First-principles data

SrMg2Sn2 in I4/mmm, +2.4% uniaxial strain along [110], other dimensions held by HSE06 hybrid DFT → lowest ω_opt(Γ) (< 0 if imaginary) 32.21 1/cm
Y3RuZn2 in P4/mmm by r2SCAN meta-GGA → λ_dip (reflectance) 400 nm, minimum reflectance of the dip 38 %
SrVP in P4/nmm by r2SCAN+rVV10 → interband ε_2 averaged over 800–2500 nm 18
hexagonal HoPdSn in P6̄2m by r2SCAN meta-GGA → density of electronic states at ε_F 0.32 per eV per atom
orthorhombic Ba₂ZnF₆ in Cmce, holes by HSE06 with spin–orbit coupling (remark: The holes are so heavy that they may hop rather than move in bands, which the calculation assumes) → Seebeck coefficient S at T = 600 K and doping concentration 1e+18 cm⁻³ 826 μV K⁻¹, Seebeck coefficient S at T = 600 K and doping concentration 1e+19 cm⁻³ 627 μV K⁻¹, Seebeck coefficient S at T = 600 K and doping concentration 1e+20 cm⁻³ 428 μV K⁻¹, Seebeck coefficient S at T = 600 K and doping concentration 1e+21 cm⁻³ 228 μV K⁻¹
monoclinic Na₃TcN₃ in P2₁/c by r2SCAN meta-GGA → energy separation between the two highest valence bands 0.00 eV
monoclinic Y₈PtIn₂ in C2/m by r2SCAN meta-GGA → (ρλ)_max (worst transport axis) 41.0 ×10⁻¹⁶ Ω m²
CaMg2La in Fm-3m by DFT (PBEsol) → average volume per atom 30.1 Å3/atom
triclinic C₄H₁₀BClN₂O in P1̄ by r2SCAN+rVV10 → elastic tensor component C11 41.3 GPa, elastic tensor component C12 8.5 GPa, elastic tensor component C13 5.8 GPa, elastic tensor component C22 19.4 GPa, elastic tensor component C23 6.5 GPa, elastic tensor component C33 17.3 GPa
monoclinic GeO₂ in C2/m by HSE06 hybrid DFT → calculated direct band gap 5.599 eV; vs experiment: GeO2 (rutile, P42/mnm): band gap 4.68 eV (10 K, optical absorption)
tetragonal Cs₂KHfOF₅ in I4mm by r2SCAN meta-GGA → hull distance 4 meV/atom, atomization energy per atom 4.98 eV/atom, theoretical density 4.96 g/cc, SOC-corrected formation energy -3.395 eV/atom
monoclinic Sm₃Si₂O₆Cl₅ in C2/m by HSE06 hybrid DFT (remark: 4f levels left out) → calculated smallest valence-to-conduction band separation at the same k-point 6.14 eV
monoclinic La₂SiO₄(CN₂) in P2₁/c, holes by HSE06 with spin–orbit coupling → peak thermoelectric power factor per relaxation time at 300 K 14 ×10¹⁰ W/(m K² s), peak thermoelectric power factor per relaxation time at 600 K 28 ×10¹⁰ W/(m K² s), peak thermoelectric power factor per relaxation time at 900 K 37 ×10¹⁰ W/(m K² s)
hexagonal Ba₃In in P6₃/m, (101̄0)-oriented surface by r2SCAN meta-GGA → surface energy 0.42 J m-2
orthorhombic Nb₃V₅ in Cmmm, (010)-oriented surface, t_film = 11.1 Å by DFT (PBEsol) → work function 4.77 eV
tetragonal Ba₂CdN₂ in I4/mmm, -0.5% [110] uniaxial strain by DFT (PBEsol) (remark: doubtful) → harmonic average of the effective mass of holes over crystal directions 0.918 m_0
bandylite (Cu[B(OH)₄]Cl), (001)-oriented surface, outermost layer Cl, subsurface 4 H by r2SCAN meta-GGA → local magnetic moment of the topmost Cu atoms 0.72 μ_B
rosiaite-type NiSb₂O₆ in P3̄1m, at p = 6 GPa by DFT-LDA → largest local magnetic moment (spin contribution) 1.591 μ_B; vs experiment: NiSb2O6 (P42/mnm) at ambient pressure: ordered moment 1.6 μB (for Ni, 1.5 K, neutron powder diffraction)
triclinic Mn₉(PO₄)₈ in P1̄ by r2SCAN+U → effective mass of electrons 33.00 m_0
tetragonal HfMoN in P4/nmm by r2SCAN meta-GGA → density of electronic states at ε_F 0.35 per eV per atom
hexagonal NaBeSb in P6₃/mmc, Na 1s, reference: sodium, in space group 229 by r2SCAN meta-GGA → binding energy relative to the valence band maximum 1072.13 eV, core-level ΔE_b 0.33 eV, initial-state BE shift -0.95 eV, core-hole screening contribution to the binding energy shift 1.28 eV
Mg2Ga2SeS4 in P-3m1 by r2SCAN+rVV10 → highest phonon frequency ω_max 463 1/cm, average phonon frequency 221 1/cm, first-moment Debye temperature 425 K, largest phonon DOS gap 45 1/cm, zero-point energy (ZPE) 41.2 meV/atom, mass-specific isochoric heat capacity at 298 K 0.509 kJ/(kg K)
CrTiF6 in P-1 by r2SCAN+U shifted to the HSE06 gap → long-wavelength refractive index 1.62, high-frequency dielectric constant ε_∞ 2.63, real refractive index (589 nm) 1.68, optical birefringence (λ → ∞) 0.093, birefringence (λ = 589 nm) 0.168, direct absorption edge (α = 1 μm⁻¹) 2.79 eV
MgNiO2 in I41/amd, (100) surface, ending in MgNiO2 over MgNiO2 by r2SCAN+U → energy of filled surface states above the top of the valence band 0.21 eV, depth of empty surface states below the conduction band minimum 0.52 eV, isotropic surface stress f (tensile positive) 3.5 N/m